First-principles data

* MgVPd6 (space group P4/mmm): r2SCAN average volume per atom 15 Å3/atom
* Sr2SnO4 (strontium orthostannate) (space group Cmce), -3% (100) biaxial strain: r2SCAN calculated Eg (direct) 4.073 eV; vs expt.: unstrained Sr2SnO4 (Cmce): optical gap 4.6 eV (roughly, at an unstated temperature, by optical absorption)